PBEsol+D3(BJ) predicts that elpasolite AlKCs$_{2}$F$_{6}$ in No. 225 has a calculated bandgap of 6.66 eV.

r2SCAN with HSE06 band edges predicts that Fe$_\text{Zn}$ in strontium zinc arsenide (SrZn$_{2}$As$_{2}$) in No. 164 (under the most favorable growth conditions for the defect) has an energy of formation for net charge +1 with the electron chemical potential at the VBM of 0.31 eV, an energy of formation for net charge 0 with the electron chemical potential at the VBM of 0.48 eV, an energy of formation for net charge -1 with the electron chemical potential at the VBM of 1.33 eV and an energy of formation for net charge -2 with the electron chemical potential at the VBM of 3.12 eV.

r2SCAN with HSE06 band edges gives V$_\text{Sn}$ in β-tin tetraborate (remark: further charges may be stable) an unpaired-spin count for q = -1 of 1 and an unpaired-spin count for q = -2 of 0.00.

In the lab, PbPd3 (Pm-3m) shows a volume of 16.16 Å³/atom (diffraction). BLYP predicts that Cu3Au-type PbPd$_{3}$ has a volume per atom of 19.0 Å³ per atom.